Within r2SCAN+rVV10, TlCu(CO₃)(OH) (space group P6₃/m) is found to have an effective mass of holes in the a–b plane of 9.9 mₑ and an effective hole mass along the crystallographic c axis of 1.9 mₑ.

VMo₂ intermetallic (space group C2/m) was studied in DFT (r2SCAN), where its lowest optical-branch frequency at the BZ center (negative for an imaginary mode) equals 187.2 1/cm.

Sc₅Au₆Al intermetallic (space group Immm) was studied in DFT (r2SCAN), where its electric field gradient (EFG) Vzz at aluminum nuclei equals -1.07 ×10²¹ V/m², its η of the EFG at Al equals 0.25, its size of the Al NMR quadrupolar coupling CQ equals 3.78 MHz and its frequency of the uppermost Al NQR line equals 1.12 MHz.

Fm-3m PbS(100) on Pm-3m Ca3SnO(100) was studied in r2SCAN+rVV10, where its work of separation (WoS) equals 0.79 J/m^2 and its minimum distance across the interface d_min equals 2.38 Å.

Ca₂PtAg intermetallic (space group P2₁/m) was studied in DFT (r2SCAN), where its Pt 5d electron count per atom (filled states) equals 9.5, its Pt 5d-band center vs. EF (occupied states) equals -2.74 eV, its Ag 4d electron count per atom (filled states) equals 9.9 and its Ag 4d-band center vs. EF (occupied states) equals -5.24 eV.

A (010) slab of IrSbP (space group P2₁/c) (P termination above Sb) was studied in DFT (r2SCAN), where its surface energy σ equals 1.40 J/m^2.

Mg₂HfRh₃ intermetallic (space group P4/mmm) was studied in DFT (r2SCAN), where its electronic DOS at the Fermi energy equals 0.30 per eV per atom.

Within r2SCAN+rVV10 shifted to the HSE06 gap, α-KrF₂ is found to have a calculated energy difference ΔE (absorption onset minus band gap) of 0.56 eV, an absorption threshold for vertical transitions at α = 10 μm⁻¹ of 6.12 eV, an absorption coefficient at 589 nm from direct transitions of 0.00 per μm and an ideal solar conversion efficiency of a 0.5 micron thick PV cell without phonon-assisted absorption of 0.0 %.

Within DFT (r2SCAN), Hf3NiRhAuAl3 (space group P-6) is found to have a bare conduction-electron plasma energy Ep of 3.16 eV, a minimum unscreened plasma energy over polarizations of 0.77 eV, a ħω of the lowest plasmon of 16.51 eV, a fraction of incident sunlight absorbed by an opaque specimen of 43 %, a luminous transmittance of a 10 nm thick film of 19 % and a hyperbolic window width of 0.35 eV.

normal spinel ZnFe₂O₄ (geometry optimized at the r²SCAN+U level) was studied in CAM-B3LYP, where its calculated electronic band gap equals 5.93 eV. Measurements on it find an optical gap of 1.9 eV (spinel, bulk).

Within DFT (r2SCAN), ThRu₃C (thorium ruthenium carbide) (space group Pm3̄m) is found to have an electric field gradient (EFG) Vzz at thorium nuclei of 0.00 ×10²¹ V/m², an electric field gradient (EFG) Vzz at ruthenium nuclei of -3.15 ×10²¹ V/m², a η of the EFG at Ru of 0.00, a size of the Ru NMR quadrupolar coupling CQ of 35.0 MHz, a frequency of the uppermost Ru NQR line of 10.5 MHz and an electric field gradient (EFG) Vzz at carbon nuclei of 0.00 ×10²¹ V/m².

Cs2KPb2Cl7 (space group I4/mmm) was studied in hybrid DFT (HSE06), where its calculated electronic band gap equals 3.22 eV.

Na₄PdP₂S₈ (space group P1̄) was studied in DFT (r2SCAN), where its Pd 4d electron count per atom (filled states) equals 8.9, its mean energy of the filled palladium 4d states measured from the valence band edge equals -2.18 eV, its P 3p electron count per atom (filled states) equals 2.8, its S 3p electron count per atom (filled states) equals 4.7 and its mean energy of the filled sulfur 3p states measured from the valence band edge equals -2.46 eV.

α-LiAlO2 (space group R-3m) was studied in DFT (r2SCAN), where its mean atomic volume equals 8.0 Å³/atom. In the lab, LiAlO2 (P41212) shows a volume of 10.52 Å³/atom (diffraction).

antiperovskite Co₃ZnC was studied in hybrid DFT (HSE06) (remark: doubtful), where its lowest optical-branch frequency at the BZ center (negative for an imaginary mode) equals 158.4 1/cm.

Zr₄Mo₃Tc₅ intermetallic (space group P6̄m2) was studied in DFT (r2SCAN), where its magnetization M equals 0.00 μB per atom.

Within hybrid DFT (HSE06), CdZn3S4 (space group I-42m) is found to have a calculated electronic band gap of 2.90 eV. Measurements on Cd0.25Zn0.75S (alloy, P63mc) find a band gap of 3.2 eV (film, optical absorption).

MgTa4Se8 (space group P63/mmc) was studied in DFT (r2SCAN), where its real part of the dielectric constant at a wavelength of 633 nm equals 11 and its imaginary relative permittivity (2nk) at 633 nm equals 4.2.

HfTi7B4N4 (space group Cm) (on the lattice of HfSn7B4N4) was studied in DFT (r2SCAN) (remark: doubtful: a control may not isolate what it is meant to, or may not be quite as described), where its mean nearest-neighbour (NN) spacing equals 2.022 Å and its average Ti-site bond length (first coordination sphere) equals 2.222 Å.

Within SevenNet-0 (machine-learned potential), La₂NiVO₆ (lanthanum nickel vanadium oxide) (space group R3̄) is found to have a mean atomic volume of 12.2 Å³/atom.

CaBr₂·H₂O (space group Pnma) was studied in r2SCAN+rVV10 shifted to the HSE06 gap, where its absorption threshold for vertical transitions at α = 1 μm⁻¹ equals 5.72 eV, its calculated energy difference ΔE (absorption onset minus band gap) equals 0.14 eV, its absorption threshold for vertical transitions at α = 10 μm⁻¹ equals 6.30 eV, its absorption coefficient at 589 nm from direct transitions equals 0.00 per μm and its ideal solar conversion efficiency of a 0.5 micron thick PV cell without phonon-assisted absorption equals 0.0 %.

Within DFT (r2SCAN), RbNa2TaO4 (space group I-42m) is found to have a mean Bader atomic volume of rubidium of 25.1 Å³, a mean Bader atomic volume of sodium of 9.3 Å³, a mean Bader atomic volume of tantalum of 12.1 Å³ and a mean Bader atomic volume of oxygen of 19.6 Å³.

Within r2SCAN+rVV10, RbNbOBr₄ (space group C2) (at T = 300 K) is found to have a 50% thermal conductivity accumulation frequency at 100 nm grain size of 62 1/cm and a 90% thermal conductivity accumulation frequency at 100 nm grain size of 802 1/cm.

Within r2SCAN+rVV10, MgMn₃Te₄ (magnesium manganese telluride) (space group P4̄m2) is found to have a gravimetric heat capacity at constant volume (298 K) of 0.272 kJ/(kg K).

Ca₃Pt₄Cd₈ intermetallic (space group Fm3̄m) was studied in DFT (r2SCAN), where its plasma frequency equals 3.20 eV, its rms Fermi velocity ⟨v_F²⟩^(1/2) equals 4.12 ×10⁵ m/s and its bulk resistivity × electron mean free path equals 22.1 ×10⁻¹⁶ Ω m².

N on O's site in Sr6YAl(BO3)6 (space group R-3) (site 18f at 0.03 0.87 0.15, in the growth that favours it most) was studied in r2SCAN with HSE06 band edges, where its defect formation energy ΔHD,q (q = +1, EF = EV) equals 1.54 eV, its defect formation energy ΔHD,q (q = 0, EF = EV) equals 2.42 eV and its defect formation energy ΔHD,q (q = -1, EF = EV) equals 5.32 eV.

Within MS0, K₂GeBr₄ (space group I4/mmm) is found to have a hole effective mass (harmonic mean over directions) of 0.154 mₑ.

Within DFT (r2SCAN), ruthenium-99 Mössbauer spectra of W₅RuPt₄ intermetallic (space group P4/mmm) is found to have a chemical isomer shift of Ru relative to ruthenium metal of 0.10 mm/s, a Ru quadrupole coupling constant of 0.10 mm/s, an electric field gradient (EFG) Vzz at ruthenium nuclei of 1.30 ×10²¹ V/m² and a η of the EFG at Ru of 0.00.

Within DFT (r2SCAN), Zr₃Al₃N (zirconium aluminum nitride) (space group Fd3̄m) (spin-orbit: if heavy) is found to have an electrical resistivity of a square nanowire 8 nm wide at 300 K (r2SCAN, with any SOC correction) of 102.5 μΩ-cm.

Within r2SCAN+rVV10, C₆H₈N₆ (space group C2/c) is found to have an avg. Bader charge (C) of 0.80 e, an avg. Bader charge (H) of 0.10 e and an avg. Bader charge (N) of -0.94 e.

A (001) slab of AgIn₃As₂Te₂ (space group P4̄m2) (half a plane of Ag termination above Te) was studied in r2SCAN+rVV10, where its surface energy σ equals 0.32 J/m^2.

La₄Ag₃Zn intermetallic (space group P4/mmm) (pressurized to 2 GPa) was studied in DFT (PBEsol), where its lowest optical-branch frequency at the BZ center (negative for an imaginary mode) equals 40.10 1/cm.